Simulation summary

[HSE06+D3] hexagonal HgO, -1.5% biaxial strain in the (10-10) plane: cell length c = 8.718 Å, theoretical density = 10.64 g/cm3, mean nearest-neighbour distance = 2.034 Å, shortest Hg nearest-neighbour distance = 2.034 Å, longest Hg bond length in the first coordination shell = 2.035 Å, strain perpendicular to the (10-10) plane = 1.001 % [observed: unstrained HgO (P3121): a = 3.577, c = 8.681 Å (diffraction); unstrained HgO (trigonal, P3121): density 11.14 g/cm³]
[DFT (r2SCAN)] ordered MgSe0.5Te0.5 (I-42d, No. 122), -1.5% biaxial strain in the (100) plane: cell length c = 12.17 Å, theoretical density = 3.604 g/cm3, mean nearest-neighbour distance = 2.627 Å, shortest Se nearest-neighbour distance = 2.577 Å, longest Se bond length in the first coordination shell = 2.580 Å, strain perpendicular to the (100) plane = 1.966 %
[DFT (r2SCAN)] tetragonal SrC2 (I4/mmm, No. 139), +1% biaxial strain in the (100) plane: cell length c = 6.880 Å, theoretical density = 3.183 g/cm3, mean nearest-neighbour distance = 1.775 Å, shortest Sr nearest-neighbour distance = 2.812 Å, longest Sr bond length in the first coordination shell = 2.977 Å, strain perpendicular to the (100) plane = -0.511 % [observed: unstrained SrC2 (I4/mmm): density 3.19 g/cm³ (pycnometry); unstrained SrC2 (tetragonal, I4/mmm): a = 4.11, c = 6.68 Å]
[DFT-PBEsol] Ba2PrRuO6 (P4/mmm, No. 123), +4.5% uniaxial strain along [100] (remark: doubtful: the run may have ended in a false, metastable or unconverged electronic or spin state): cell length c = 4.146 Å, theoretical density = 6.913 g/cm3, mean nearest-neighbour distance = 2.201 Å, shortest Ru nearest-neighbour distance = 2.007 Å, longest Ru bond length in the first coordination shell = 2.073 Å, average strain perpendicular to the loading direction = -1.542 %
[DFT (r2SCAN)] rhombohedral Sb, +1.5% biaxial strain in the (10-10) plane: cell length c = 11.79 Å, theoretical density = 6.277 g/cm3, mean nearest-neighbour distance = 2.910 Å, shortest Sb nearest-neighbour distance = 2.910 Å, longest Sb bond length in the first coordination shell = 3.503 Å, strain perpendicular to the (10-10) plane = -1.027 % [observed: unstrained Sb (A7 rhombohedral (hexagonal axes), R-3m): a = 4.301, c = 11.26 Å; unstrained Sb (antimony, A7 (arsenic type), R-3m): density 6.7 g/cm³]
[hybrid DFT (HSE06)] Mg2Zn3SSe4 (R3m), -0.8% biaxial strain in the (10-10) plane: cell length c = 49.61 Å, theoretical density = 4.188 g/cm3, mean nearest-neighbour distance = 2.451 Å, shortest Zn nearest-neighbour distance = 2.340 Å, longest Zn bond length in the first coordination shell = 2.481 Å, strain perpendicular to the (10-10) plane = 0.700 %
[hybrid DFT (HSE06)] ordered Ba3Mo0.5W0.5O6 (R-3, No. 148), -1% biaxial strain in the (10-10) plane: cell length c = 11.92 Å, theoretical density = 5.934 g/cm3, mean nearest-neighbour distance = 2.136 Å, shortest Ba nearest-neighbour distance = 2.609 Å, longest Ba bond length in the first coordination shell = 2.752 Å, strain perpendicular to the (10-10) plane = 1.031 %